First-principles data

1. TaZn (Cmme): r2SCAN mean atomic volume 16.1 Å^3/atom
2. Ca$_3$ScAlSb$_4$ (P-4m2): r2SCAN mean atomic volume 35.1 Å^3/atom
3. Mg$_2$Rh$_3$In (Cmmm): r2SCAN mean atomic volume 15.3 Å^3/atom
4. LaCdAl (C2/m): r2SCAN mean atomic volume 25.7 Å^3/atom
5. Sn$_5$As$_6$ (R-3m), non-spin-polarized: r2SCAN mean atomic volume 24.4 Å^3/atom
6. ordered GaP$_{0.5}$As$_{0.5}$ (P3m1): HISS mean atomic volume 21.2 Å^3/atom
7. Zr$_3$CBi (Pnma): r2SCAN mean atomic volume 19.5 Å^3/atom
8. AlAsSiSe (P3m1): rVV10 mean atomic volume 24.6 Å^3/atom
9. trilayer nickelate La$_4$Ni$_3$O$_8$: r2SCAN+U mean atomic volume 13.9 Å^3/atom; vs measured: volume 13.72 Å³/atom (diffraction)
10. Cs$_2$TlAcCl$_6$ (P2$_1$/c): r2SCAN+rVV10 mean atomic volume 37.5 Å^3/atom
11. Co(VO)$_2$(PO$_4$)$_2$ (P2$_1$/c): r2SCAN+U mean atomic volume 11.3 Å^3/atom
12. Ti$_4$AlC$_2$Te (P-6m2): LDA mean atomic volume 13.9 Å^3/atom
13. LiCuCdSiSe$_2$S$_2$ (Pc): r2SCAN+rVV10 mean atomic volume 21.1 Å^3/atom
14. ordered Rb$_2$AuAs$_{0.5}$P$_{0.5}$ (Amm2): r2SCAN+rVV10 mean atomic volume 31.0 Å^3/atom
15. tetragonal scheelite BiVO4 (I41/a): vdW-DF3-opt1 mean atomic volume 12.7 Å^3/atom; vs measured: BiVO4 (Pbcn): volume 13.46 Å³/atom (diffraction)
16. Ba$_3$UN$_4$ (Fmm2): r2SCAN mean atomic volume 20.8 Å^3/atom
17. CoNiCuSn$_2$ (P3m1): r2SCAN-L mean atomic volume 15.8 Å^3/atom
18. LiAl(PO4)(OH) (P-1): r2SCAN+D3 mean atomic volume 8.8 Å^3/atom; vs measured: volume 8.90 Å³/atom (diffraction)
19. CdAl2O4 (Imma), +3% biaxial strain in the (001) plane: r2SCAN+SOC mean atomic volume 10.9 Å^3/atom
20. Na2BaPbSb2 (Pmc21): r2SCAN+rVV10 mean atomic volume 32.9 Å^3/atom
21. Na$_2$Tl$_2$PdO$_6$ (C2/m): r2SCAN mean atomic volume 13.9 Å^3/atom
22. Ca$_2$V$_2$O$_7$ (P4$_1$2$_1$2): r2SCAN mean atomic volume 13.6 Å^3/atom
23. Bi$_7$Ti$_4$TaO$_{21}$ (C2): r2SCAN mean atomic volume 13.1 Å^3/atom
24. Bi$_2$Se$_3$ (C2/m), under an applied pressure of 1 GPa: vdW-DF2 mean atomic volume 32.0 Å^3/atom; vs measured: Bi2Se3 (R-3m) at ambient pressure: volume 28.38 Å³/atom (diffraction)
25. TiNi$_6$Ge$_6$ (P6/mmm): MACE-MPA-0 (machine-learned potential) mean atomic volume 13.4 Å^3/atom
26. Mg$_4$Pt$_3$In (P4/mmm): PBEsol mean atomic volume 16.7 Å^3/atom
27. ordered Hf$_{0.25}$Zr$_{0.75}$SnO$_3$ (P1): HSEsol mean atomic volume 13.7 Å^3/atom
28. Ba$_2$Zn$_2$OSe$_2$F$_2$ (I4/mmm): optB88-vdW mean atomic volume 19.4 Å^3/atom
29. Sr$_2$V$_3$O$_9$ (Cc): r2SCAN+U mean atomic volume 13.2 Å^3/atom
30. Ac$_2$NiNpO$_8$ (P-1): r2SCAN+U mean atomic volume 15.0 Å^3/atom
31. Hf$_2$TaSn (Cmcm): MS0 mean atomic volume 19.9 Å^3/atom
32. Ba2ZnUO6 (Fm-3m): r2SCAN mean atomic volume 14.8 Å^3/atom